Calculations on Cs3NaTc2O8 (C2/m) with hybrid DFT (HSE06) yield a calculated Eg of 1.8 eV.
With DFT (r2SCAN), we obtain for tetragonal Pd9Sn2Sb (P4/mmm) a calculated Eg of 0.0 eV.
With hybrid DFT (HSE06), we obtain for trigonal BaGa(PO4)2 (P-3) a calculated Eg of 0.0 eV.
Calculations on Bi2ZrO5 (Pnma) with hybrid DFT (HSE06) yield a calculated Eg of 2.4 eV.
With hybrid DFT (HSE06), we obtain for monoclinic TlCr2V3S8 (Cm) a calculated Eg of 1.6 eV.
Calculations on tetragonal K3PtF7 (P4/mbm) with hybrid DFT (HSE06) yield a calculated Eg of 4.9 eV.
Calculations on monoclinic V4Mo2Al3 (C2/m) with DFT (r2SCAN) yield a calculated Eg of 0.0 eV.
With WC, we obtain for trigonal PtCu5Al4 (P3m1) (-3.6% (0001) biaxial strain) a calculated Eg of 0.0 eV.
Calculations on tetragonal MgZnSe2 (P-4m2) (3/3 SL) with hybrid DFT (HSE06) yield a calculated Eg of 2.9 eV.
Calculations on monoclinic Ti3CS3 (P2_1/m) with hybrid DFT (HSE06) yield a calculated Eg of 0.0 eV.
With DFT-PBEsol, we obtain for Ac2SeH4 (R-3m) (on the lattice of Ac2SH4) a calculated Eg of 2.4 eV.
With hybrid DFT (HSE06), we obtain for rhombohedral GeAs (R3m) a calculated Eg of 0.6 eV. Measurements on GeAs (monoclinic layered, C2/m) find a band gap of 0.8 eV (single crystal, 77 K, scanning tunnelling spectroscopy).
With hybrid DFT (HSE06), we obtain for Rb3Er(PO4)2 (P-3m1) (remark: 4f levels left out) a calculated Eg of 6.5 eV.
Calculations on monoclinic SrAlB3O6F2 (P2_1/c) with hybrid DFT (HSE06) yield a calculated Eg of 7.8 eV.
With r2SCANh, we obtain for rhombohedral Mg4ZnSeTe4 (R3m) a calculated Eg of 2.6 eV.
Calculations on cubic Cs2RbZnF6 (Fm-3m) with DFT (r2SCAN) yield a calculated Eg of 0.0 eV.
Calculations on the NiAs-type CoSb(11-20) surface (P6_3/mmc) (d_slab = 9.6 Å) with HISS yield a calculated Eg of 0.0 eV.
With hybrid DFT (HSE06), we obtain for monoclinic Cd5MgTe5S (Cm) (lattice fixed to that of Ca5MgTe5S) a calculated Eg of 0.9 eV.
Calculations on monoclinic AgZn2InSe4 (Pm) (lattice fixed to that of AgZn2GaSe4) with hybrid DFT (HSE06) yield a calculated Eg of 0.7 eV.
Calculations on monoclinic SrV2O6 (C2/m) with hybrid DFT (HSE06) yield a calculated Eg of 4.6 eV.
With B3PW91, we obtain for rhombohedral Ga4B3As7 (R3m) a calculated Eg of 1.4 eV.
With DFT-PBEsol, we obtain for tetragonal PdAgZn2 (P4/mmm) a calculated Eg of 0.0 eV.
With DFT (LDA), we obtain for orthorhombic ZrTiHf2O8 (Immm) a calculated Eg of 2.6 eV.
Calculations on rhombohedral K10Cd4Si4O17 (R3c) with hybrid DFT (HSE06) yield a calculated Eg of 4.1 eV.